ZnCdTe (Zn fraction 0.5) (P6₃mc, No. 186), random solid solution by HSE06 => calculated electronic band gap 1.89 eV
lithium hexafluoroniobate (LiNbF₆) (R3̄, No. 148) by HSE06 => calculated electronic band gap 7.43 eV
Al1 Ga2 N4 Sc1 (I4̄, No. 82) by HSE06 => calculated electronic band gap 4.23 eV
Cl12 K1 Nb2 Y1 (P4/mcc, No. 124) by DD-r2SCANH with spin-orbit coupling => calculated electronic band gap 3.57 eV
ordered NbSe₀.₇₅S₁.₂₅ (Cm, No. 8), Cm configuration, 50% heteroatomic pairs by HSE06+D3(BJ) => calculated electronic band gap 0.00 eV
Ra2NiPuO6 (Fm-3m) by HSE06 => calculated electronic band gap 2.39 eV
Bi1 O6 V1 Zn2 (P1̄, No. 2) by HSE06 => calculated electronic band gap 4.05 eV; vs experiment: band gap = 2.4 eV (powder, diffuse reflectance)
Co2 Pd1 Sc3 (P4/mmm, No. 123), (110)-oriented surface, thickness t = 8.9 Å by BEEF-vdW => calculated electronic band gap 0.00 eV
As4 La2 Pt3 Ru1 (P4̄m2, No. 115) by r²SCAN => calculated electronic band gap 0.00 eV
Ca1 Ga1 Pd1 Sn1 (R3m, No. 160) by r²SCAN => calculated electronic band gap 0.00 eV
LiPb2BiTe4 (P2/m) by HSE06 => calculated electronic band gap 0.40 eV
Ba4BiAsO (Cmcm) by HSE06 => calculated electronic band gap 1.14 eV
Sc6Co3AsP2 (C2), at 2.5 GPa by HSE06 => calculated electronic band gap 0.00 eV
Ca1 Ga1 N3 Sn1 (Cc, No. 9) by HSE06 => calculated electronic band gap 2.57 eV
Sn2P2S6 (Pc), on the r2SCAN structure by HLE17 => calculated electronic band gap 2.79 eV
Bi1 In1 O6 Te1 (P321, No. 150) by HSE06 => calculated electronic band gap 3.34 eV